DFT results

Task: estimate the PBEsol result for BaSrScSbO6 (R3) (remark: without LO-TO splitting).
Answer: highest zone-center phonon frequency 764 cm⁻¹

Task: estimate the r2SCAN result for rhombohedral MoB₂ (remark: without LO-TO splitting).
Answer: highest zone-center phonon frequency 912 cm⁻¹

Task: estimate the r2SCAN result for Cu1 Ir3 (Cmmm, No. 65) (uniaxial strain ε = -2.4% along [100]) (remark: without LO-TO splitting).
Answer: highest zone-center phonon frequency 237 cm⁻¹

Q: What does PBEsol give for Ca2 P2 Sr1 (P3̄m1, No. 164) (remark: without LO-TO splitting)?
A: The highest zone-center phonon frequency is 264 cm⁻¹.

Task: estimate the r2SCAN result for P7 Pb1 (P2₁/c, No. 14) (remark: without LO-TO splitting).
Answer: highest zone-center phonon frequency 488 cm⁻¹

Q: What does PBEsol give for Li1 Mg1 Rh2 (Fm3̄m, No. 225) (remark: without LO-TO splitting)?
A: The highest zone-center phonon frequency is 422 cm⁻¹.

Q: What does CAM-B3LYP give for Ca1 La2 O4 (Fd3̄m, No. 227) (remark: without LO-TO splitting)?
A: The highest zone-center phonon frequency is 498 cm⁻¹.

Q: What does PBEsol give for Ag1 Cu3 Ni1 (Imm2, No. 44) (+1.5% biaxial strain parallel to (001)) (remark: without LO-TO splitting)?
A: The highest zone-center phonon frequency is 246 cm⁻¹.

Q: What does PBEsol give for Ni1 Ru1 Zn2 (P4/mmm, No. 123) (remark: without LO-TO splitting)?
A: The highest zone-center phonon frequency is 250 cm⁻¹.

Q: What does GFN1-xTB (tight binding) give for B2 Ga2 In3 P7 (R3m, No. 160) (remark: without LO-TO splitting)?
A: The highest zone-center phonon frequency is 666 cm⁻¹.

Task: estimate the PBEsol result for AlVO4 (F-43m) (remark: without LO-TO splitting).
Answer: highest zone-center phonon frequency 1038 cm⁻¹

Q: What does r2SCAN give for In1 S2 Tl1 (R3m, No. 160) (remark: without LO-TO splitting)?
A: The highest zone-center phonon frequency is 277 cm⁻¹.

Q: What does r2SCAN give for hexagonal La₂O₃ (remark: without LO-TO splitting)?
A: The highest zone-center phonon frequency is 442 cm⁻¹.
When La2O3 (P-3m1) is measured, the highest zone-centre phonon is 408 cm⁻¹ (single crystal, Raman spectroscopy).

Q: What does r2SCAN give for orthorhombic Ta₃N₅ (remark: without LO-TO splitting)?
A: The highest zone-center phonon frequency is 898 cm⁻¹.
As measured, Ta3N5 (orthorhombic Ta3N5, Cmcm) has a highest zone-centre phonon of 910 cm⁻¹ (film, 300 K, Raman spectroscopy).

Task: estimate the r2SCAN result for In4GaP5 (Imm2) (remark: without LO-TO splitting).
Answer: highest zone-center phonon frequency 354 cm⁻¹

Q: What does GAM give for As1 Bi1 In2 (I4̄2d, No. 122) (remark: without LO-TO splitting)?
A: The highest zone-center phonon frequency is 173 cm⁻¹.

Task: estimate the r2SCAN result for TiMnFeSb (F-43m) (remark: has imaginary modes; without LO-TO splitting).
Answer: highest zone-center phonon frequency 218 cm⁻¹

Task: estimate the SevenNet-0 (machine-learned potential) result for Ge2 Hf1 O8 Zr1 (Cm, No. 8) (remark: without LO-TO splitting).
Answer: highest zone-center phonon frequency 887 cm⁻¹

Q: What does PBEsol give for SnGe6C (P3m1) (+0.75% uniaxial strain along [0001]) (remark: without LO-TO splitting)?
A: The highest zone-center phonon frequency is 579 cm⁻¹.

Q: What does r2SCAN give for K4 O12 Sr1 U3 (Im3̄m, No. 229) (remark: has imaginary modes; without LO-TO splitting)?
A: The highest zone-center phonon frequency is 786 cm⁻¹.

Task: estimate the r2SCAN+rVV10 result for F1 O2 P1 (P2₁2₁2₁, No. 19) (remark: without LO-TO splitting).
Answer: highest zone-center phonon frequency 1404 cm⁻¹

Q: What does LDA give for N1 Sn1 (P6̄2m, No. 189) (remark: without LO-TO splitting)?
A: The highest zone-center phonon frequency is 414 cm⁻¹.

Q: What does HSE06 give for Hf1 N2 Zn1 (R3̄m, No. 166) (remark: without LO-TO splitting)?
A: The highest zone-center phonon frequency is 659 cm⁻¹.

Task: estimate the r2SCAN result for Cu3 Na1 Te2 (R3̄m, No. 166) (remark: without LO-TO splitting).
Answer: highest zone-center phonon frequency 176 cm⁻¹